{"formula": "BeAs2", "sg": "#15", "case": "free holes", "xc": "r2SCAN with spin–orbit coupling", "remark": "The undoped crystal's own electrons and holes change the coefficient by 10 μV/K or more up to 10¹⁸ per cm³ at 600 K and up to 10¹⁹ at 900 K, and the second set's often at heavier doping and lower temperature too. Those values hang on the gap, and on giving electrons and holes the same relaxation time. r2SCAN usually makes a gap too narrow. HSE06 gives these bands a gap of 0.92 eV", "(S²σ/τ)_max at room temperature [×10¹⁰ W/(m K² s)]": 8.3, "(S²σ/τ)_max at T = 600 K [×10¹⁰ W/(m K² s)]": 28, "(S²σ/τ)_max at T = 900 K [×10¹⁰ W/(m K² s)]": 51}
{"formula": "mu-Mo6Fe7", "xc": "DFT-r2SCAN", "crystallographic density Dx [g cm⁻³]": 9.29}
{"formula": "Fe2V3Sb(PO4)6", "sg": "#1", "xc": "r2SCAN+U", "electron effective mass m* [m0]": 29.00}
{"formula": "Sr3Ca2Al9", "sg": "#166", "xc": "DFT-r2SCAN", "electric field gradient Vzz at Ca [×10²¹ V/m²]": 0.70, "quadrupole asymmetry parameter for calcium": 0.00, "magnitude of the Ca quadrupole coupling constant [MHz]": 0.695, "frequency of the uppermost Ca NQR line [MHz]": 0.149}
{"formula": "Ca2PtSi2", "sg": "C2/m", "xc": "DFT-r2SCAN", "plasma energy ħω_p [eV]": 3.22, "square root of the mean-square Fermi velocity [×10⁵ m/s]": 4.60, "ρλ [×10⁻¹⁶ Ω m²]": 23.7, "smallest intraband plasma frequency [eV]": 1.87, "maximum plasma frequency [eV]": 4.00, "ρ0λ along the best axis [×10⁻¹⁶ Ω m²]": 16.3}
{"formula": "BiB2O4F", "sg": "#145", "case": "vacancy on the Bi sublattice (VBi)", "xc": "DD-RSH-CAM", "(2+/+) charge transition level above the VBM [eV]": 1.87, "(2+/+) charge transition level below the CBM [eV]": 5.53, "(+/0) charge transition level below the CBM [eV]": 4.98, "(0/-) charge transition level above the VBM [eV]": 2.98, "(0/-) charge transition level below the CBM [eV]": 4.41}
{"formula": "YUCl6", "sg": "#148", "xc": "r2SCAN+U", "width of the fully spin-polarized energy window below the VBM [eV]": 2.96, "energy of the other spin channel's band edge above the conduction band minimum [eV]": 0.21}
{"formula": "Li2PuF8", "sg": "#12", "xc": "DFT-r2SCAN", "magnetic moment [μB per atom]": 0.18}
{"formula": "LiMgN", "sg": "#216", "case": "(110) surface, 8.8-Å-thick slab", "xc": "DFT-PBEsol", "surface EA [eV]": 2.84}
{"formula": "YPSe2S2", "sg": "#2", "xc": "DFT-HSE06", "calculated bandgap [eV]": 2.61}
{"formula": "Li2BaPu2O7", "sg": "#139", "xc": "DFT-r2SCAN", "energy above the hull (EAH) [meV atom⁻¹]": 78, "cohesive energy [eV atom⁻¹]": 5.49, "crystallographic density Dx [g cm⁻³]": 7.45, "E_form (SOC) [eV atom⁻¹]": -2.917}
{"formula": "SnSi3", "sg": "#156", "case": "biaxial ε∥ = -0.75%, (0001) plane", "xc": "DFT (LDA)", "calculated bandgap [eV]": 0.00}
{"formula": "ZnCoS2", "sg": "Pmc21", "xc": "DFT-HSE06", "calculated bandgap [eV]": 3.27}
{"formula": "Ta2W3Si10", "sg": "#12", "case": "(24-1) surface", "xc": "DFT-r2SCAN", "E_vac − EF [eV]": 4.42}
{"formula": "NaLiCdO2", "sg": "#156", "case": "biaxial ε∥ = -3%, (11-20) plane", "xc": "DFT-r2SCAN", "average volume per atom [A^3/atom]": 11.9}
{"formula": "Rb3LaMo2O8", "sg": "P21", "xc": "r2SCAN+U", "crystallographic density Dx [g cm⁻³]": 4.66}
{"formula": "a-Ge0.8Ti0.2O2 deposited on Si", "xc": "dielectric-dependent PBE0", "remark": "a learned potential made the glass; this method failed its lab check", "calculated insulator bandgap Eg [eV]": 6.720}
{"formula": "SrVP2O8", "sg": "C2/m", "case": "N substituting for O (site 2 of 3), 1 in 24", "xc": "DFT-HSE06", "remark": "doubtful: it includes the strain energy of another functional's geometry", "substitutional energy [eV]": 6.17}
{"formula": "Ca3Ag8Zn3", "sg": "Immm", "xc": "DFT-r2SCAN", "imaginary part of the interband dielectric function at 3 eV": 3.1, "imaginary part of the interband dielectric function at 5 eV": 3.8}
{"formula": "Sr2V2O7", "sg": "#12", "experiment": "Sr2V2O7 (P41): volume 14.50 Å³/atom (diffraction)", "xc": "DFT-PBEsol", "average volume per atom [A^3/atom]": 16.2}
{"formula": "Ba4Ti3O10", "sg": "#42", "xc": "r2SCAN with spin–orbit coupling", "VB spin splitting [meV]": 0.00, "spin-orbit-induced spin splitting in the conduction band [meV]": 1}
{"formula": "Th2N2Te", "sg": "#139", "case": "calculated at 300 K", "xc": "DFT-r2SCAN", "a-axis phonon thermal conductivity κph [W/(m·K)]": 14, "b-direction phonon thermal conductivity kph [W/(m·K)]": 14, "lattice part of the thermal conductivity along c [W/(m·K)]": 2.8}
{"formula": "BaSi7P10", "sg": "#1", "xc": "DFT-r2SCAN", "first moment of the normalized barium partial phonon density of states [cm-1]": 65, "first moment of the normalized silicon partial phonon density of states [cm-1]": 350, "first moment of the normalized phosphorus partial phonon density of states [cm-1]": 292}
{"formula": "Hf3TaNi4InSn3", "sg": "#111", "xc": "DFT-r2SCAN", "magnetic moment [μB per atom]": 0.00}
{"formula": "SrYPd2Ga2", "sg": "#164", "xc": "DFT-r2SCAN", "shear modulus μ [GPa]": 22.1, "Young's modulus [GPa]": 60.0, "lateral contraction ratio ν": 0.36, "crystallographic density Dx [g cm⁻³]": 6.59, "bulk modulus [GPa]": 66.7, "universal elastic anisotropy index": 0.24}
{"formula": "CuAl2O4", "sg": "#141", "xc": "r2SCAN shifted to the HSE06 gap", "energy at which direct absorption first reaches 1 per micrometre [eV]": 3.17, "calculated E_onset − Eg [eV]": 0.11, "energy at which direct absorption first reaches 10 per micrometre [eV]": 3.21, "linear absorption coefficient (direct transitions, 589 nm) [per μm]": 0.00, "maximum theoretical PV efficiency for a 0.5-micrometer-thick absorber (direct absorption only) [%]": 2.9}
{"formula": "ScNiPt6", "sg": "P4/mmm", "xc": "DFT-r2SCAN", "electric field gradient Vzz at Sc [×10²¹ V/m²]": -0.55, "quadrupole asymmetry parameter for scandium": 0.02, "magnitude of the Sc quadrupole coupling constant [MHz]": 2.95, "frequency of the uppermost Sc NQR line [MHz]": 0.632, "quadrupole asymmetry parameter for nickel": 0.89}
{"formula": "BaMg4", "sg": "I4/mmm", "xc": "DFT-r2SCAN", "unscreened Drude plasma energy [eV]": 4.15, "minimum unscreened plasma energy over polarizations [eV]": 3.92, "lowest bulk plasmon energy [eV]": 9.46, "plasmonic quality factor −ε1/ε2 at 633 nm": 0.98, "solar absorptivity of the opaque material [%]": 29, "light transmittance τv of a 10 nm layer [%]": 29}
{"formula": "CoPd2NiSi4", "sg": "#6", "case": "biaxial ε∥ = -3%, (001) plane", "xc": "DFT-r2SCAN", "calculated bandgap [eV]": 0.00}
{"formula": "Hf2CoNi", "sg": "#123", "case": "Ti replacing Hf (TiHf), 1 of 16 replaced", "xc": "r2SCAN+SOC", "remark": "doubtful: it includes the strain energy of another functional's geometry", "substitutional energy [eV]": 0.15}
{"formula": "TiCu4ZnAl2", "sg": "I41/amd", "xc": "DFT-r2SCAN", "plasma energy ħω_p [eV]": 3.49, "square root of the mean-square Fermi velocity [×10⁵ m/s]": 5.83, "ρλ [×10⁻¹⁶ Ω m²]": 24.4, "smallest intraband plasma frequency [eV]": 2.82, "maximum plasma frequency [eV]": 3.78, "ρ0λ along the best axis [×10⁻¹⁶ Ω m²]": 20.2}
{"formula": "Pt4Ag", "case": "(101) film, about 10 Å thick ({531} on the underlying cubic axes), with Rh for the outermost Pt", "xc": "HISS", "calculated bandgap [eV]": 0.00}